Q: What does DFT (r2SCAN) give for Rb4PbU3O12 [Im-3m]?
A: The volume is 17.0 Å³/atom.

Q: What does r2SCAN+rVV10 give for Cd2(BF4)As [P2_12_12_1]?
A: The volume is 18.3 Å³/atom.

Q: What does r2SCAN+U give for Sr2BiCoO6 [P-1]?
A: The volume is 13.2 Å³/atom.

Task: estimate the r2SCAN+rVV10 result for Cs2MgBe2Se4 [P4_2/mcm].
Answer: volume 25.7 Å³/atom

Task: estimate the DFT (r2SCAN) result for K7LiSc8Cl16F16 [Fmm2].
Answer: volume 22.0 Å³/atom

Q: What does r2SCAN+rVV10 give for NaBaP [P-62m]?
A: The volume is 28.0 Å³/atom.
In the lab, it shows a volume of 28.37 Å³/atom (diffraction).

Task: estimate the r2SCAN+U result for Li2MnSiO4 [Pm].
Answer: volume 10.7 Å³/atom
In experiments on Li2MnSiO4 (Pmn21), the volume is 10.52 Å³/atom (295 K, diffraction).

Task: estimate the DFT-PBEsol result for CuAu-ordered AlGaAs2 [P-4m2].
Answer: volume 22.8 Å³/atom

Task: estimate the DFT (r2SCAN) result for LaHg2 [P6/mmm] (spin polarization neglected).
Answer: volume 26.6 Å³/atom
Experiment gives LaHg2 (P6/mmm) a volume of 25.83 Å³/atom (diffraction).

Task: estimate the r2SCAN+rVV10 result for BiReO5 [P2_1].
Answer: volume 15.9 Å³/atom

Q: What does DFT (r2SCAN) give for BaCa2PN [Cc]?
A: The volume is 24.5 Å³/atom.

Task: estimate the optB86b-vdW result for TaWMoN3 [P3m1].
Answer: volume 10.4 Å³/atom

Q: What does MACE-MPA-0 (machine-learned potential) give for Sc2GaN3 [I4/mmm]?
A: The volume is 11.1 Å³/atom.

Q: What does DFT (LDA) give for Mg4CdO5 [Immm]?
A: The volume is 9.9 Å³/atom.

Q: What does DFT-PBEsol give for zinc-blende ZnSe [F-43m] (+3% biaxial strain in the (110) plane)?
A: The volume is 23.2 Å³/atom.
In experiments on unstrained ZnSe (F-43m), the volume is 22.55 Å³/atom (diffraction).

Task: estimate the DFT (r2SCAN) result for ScGaO3 [R3c].
Answer: volume 10.6 Å³/atom

Q: What does DFT (r2SCAN) give for hcp Re (under 7.5 GPa pressure)?
A: The volume is 14.4 Å³/atom.
Experiment gives Re (P63/mmc) at ambient pressure a volume of 14.71 Å³/atom (diffraction).

Task: estimate the r2SCAN+rVV10 result for InTeCl [P2_13].
Answer: volume 32.3 Å³/atom

Task: estimate the DFT-PBEsol result for Zr2ReH6 [I4/mmm].
Answer: volume 8.1 Å³/atom

Q: What does DFT-PBE give for Mn2VF6 [P-31m]?
A: The volume is 12.8 Å³/atom.

Task: estimate the DFT (r2SCAN) result for MgZnO2 [R-3m].
Answer: volume 9.5 Å³/atom

Q: What does r2SCAN+rVV10 give for Rb2TlAsI6 [R-3]?
A: The volume is 43.0 Å³/atom.

Q: What does DFT (r2SCAN) give for Lu4O5S [P-3m1]?
A: The volume is 14.0 Å³/atom.

Task: estimate the DFT (LDA) result for RuIr [P-3m1].
Answer: volume 13.5 Å³/atom